First-principles data

With DFT (r2SCAN), we obtain for Sc$_{2}$IrPd (space group No. 225) a bulk modulus B$_{0}$ of 149 GPa.
Calculations on Sc$_{4}$InN$_{3}$ (space group No. 194) with DFT (r2SCAN) yield a bulk modulus B$_{0}$ of 143 GPa.
With DFT (r2SCAN), we obtain for A15 Nb3Ga (space group Pm-3n) a bulk modulus B$_{0}$ of 171 GPa. In the lab, Nb3Ga (Pm-3n) shows a bulk modulus of 198 GPa (powder).
Calculations on CsCrP2O7 (space group P21/c) with r2SCAN+U yield a bulk modulus B$_{0}$ of 68 GPa.
With r2SCAN+rVV10, we obtain for Ca$_{3}$SiO (space group No. 221) a bulk modulus B$_{0}$ of 68 GPa.
With DFT (r2SCAN), we obtain for Ca$_{9}$In$_{4}$ (space group No. 87) a bulk modulus B$_{0}$ of 28 GPa.
With DFT (r2SCAN), we obtain for tetragonal Ni2DySi2 (space group I4/mmm) a bulk modulus B$_{0}$ of 148 GPa.
Calculations on YPd$_{7}$Si$_{2}$ (space group No. 139) with DFT (r2SCAN) yield a bulk modulus B$_{0}$ of 158 GPa.